Ni₃Pd₄H₂ (space group I-4m2, tetragonal), u: 7.0, double counting: fixed, kelvin: 600
functional: PBEsol+DMFT at 600 K with U = 7 eV and a fixed double counting
spectral weight on magnetic ions normalised to the total at the poorer edge of the DMFT energy gap, assigned 0 if there is no gap or a broad band sets it: 0.0 %

RbLuF4 (space group R-3m)
functional: r2SCAN
theoretical density: 5.68 g/cm^3
decomposition energy ΔE_d (compound minus competing phases): 47 meV atom⁻¹
atomisation energy per atom: 5.34 eV atom⁻¹

α-TeO2 (space group P41212)
functional: PBEsol
remark: doubtful
directionally averaged hole effective mass (harmonic mean): 1.835 mₑ

TiSiO₄ (titanium orthosilicate) (space group F-43m, cubic)
functional: PBE
lowest zone-centre optic mode frequency (negative when imaginary): 22.75 1/cm
direction-averaged optical dielectric constant: 2.600

nitratine (sodium nitrate) (space group R-3c, rhombohedral)
functional: HSE06
theoretical bandgap energy: 5.08 eV

LiPdIn₂ (space group Fm-3m, cubic)
functional: PBEsol
D(E) averaged from about 0.2 eV below to about 0.2 eV above E_F: 0.262 states/eV per atom
mean Fermi speed: 10.45 10⁵ m/s
modulus of rigidity (Hill average): 32.30 GPa
polycrystalline Young's modulus (Hill): 85.75 GPa
C11: 99.84 GPa
C12: 74.31 GPa

Li₅Be₂N₃ (space group P-1, triclinic)
functional: r2SCAN
theoretical density: 1.74 g/cm^3
decomposition energy ΔE_d (compound minus competing phases): 62 meV atom⁻¹
atomisation energy per atom: 3.71 eV atom⁻¹

LuB₃O₆ (space group Ibam, orthorhombic)
functional: PBE
net magnetization: 0.00 μ_B/atom

CsCl-type TiZn
functional: LDA
modulus of rigidity (Hill average): 54.79 GPa
polycrystalline Young's modulus (Hill): 145.4 GPa
C11: 163.0 GPa
C12: 128.8 GPa
C44: 113.2 GPa
ν_VRH: 0.327

UO₂F₂ (uranyl fluoride) (space group R-3m, rhombohedral)
functional: HSE06
theoretical bandgap energy: 5.00 eV

(NH₄)₂NaInF₆ (space group Fm-3m, cubic)
functional: r2SCAN
theoretical density: 3.04 g/cm^3
decomposition energy ΔE_d (compound minus competing phases): 2 meV atom⁻¹
atomisation energy per atom: 3.65 eV atom⁻¹

ε-FeSi (space group P213), at 3 GPa
functional: PBEsol
remark: without LO-TO splitting
ω_max(Γ): 490 1/cm
observed: FeSi (cubic B20, P213) at ambient pressure: highest zone-centre phonon 454 cm⁻¹ (single crystal, 4 K, far-infrared reflectivity)